Computed values

When Li2Al2SiGe [P-4m2] is calculated with PET-OMAD-S (machine-learned potential), the bulk modulus B0 is 61 GPa.

We ran r2SCAN on ZrBe8Cd15O24 [P1, no. 1] and found that its bulk modulus B0 is 133 GPa.

We ran r2SCAN on Al2SrO4 [C2, no. 5] and found that its bulk modulus B0 is 85 GPa.

We ran r2SCAN on Zn3Se2S [Cc, no. 9] and found that its bulk modulus B0 is 69 GPa.

We ran r2SCAN on Pd2Ca3P3 [Cmcm, no. 63] and found that its bulk modulus B0 is 73 GPa.

When CoFe2Mn2 [R3m, no. 160] is calculated with MEAM (force field), the bulk modulus B0 is 165 GPa.

We ran r2SCAN+rVV10 on 1T-ZrS2 [P-3m1, no. 164] and found that its bulk modulus B0 is 38 GPa. When it is measured, the bulk modulus is 32.7 GPa (powder, synchrotron XRD without pressure medium).

When beta-Ga2Se3 [Cc] is calculated with r2SCAN+rVV10, the bulk modulus B0 is 38 GPa. Experiment gives it a bulk modulus of 51 GPa (powder, high-pressure X-ray diffraction).

We ran r2SCAN on Hf2Sc2N3 [C2/m, no. 12] and found that its bulk modulus B0 is 190 GPa.

We ran r2SCAN on PtLa4Si3 [Pmm2, no. 25] and found that its bulk modulus B0 is 69 GPa.

When tetragonal zircon BiVO4 [I41/amd] is calculated with r2SCAN+U, the bulk modulus B0 is 125 GPa. As measured, BiVO4 (C2/c) has a bulk modulus of 150 GPa.

We ran r2SCAN on Ni2Mg3Si4 [C2/m, no. 12] and found that its bulk modulus B0 is 98 GPa.

We ran r2SCAN on AlYbB4 [Cmmm, no. 65] and found that its bulk modulus B0 is 175 GPa.

We ran r2SCAN on Mo2WC3 [P63/mmc, no. 194] and found that its bulk modulus B0 is 351 GPa.

When Y5SiSe4 [I4/m, no. 87] is calculated with r2SCAN, the bulk modulus B0 is 79 GPa.

We ran r2SCAN+U on FeNi2O4 [Fd-3m, no. 227] and found that its bulk modulus B0 is 194 GPa.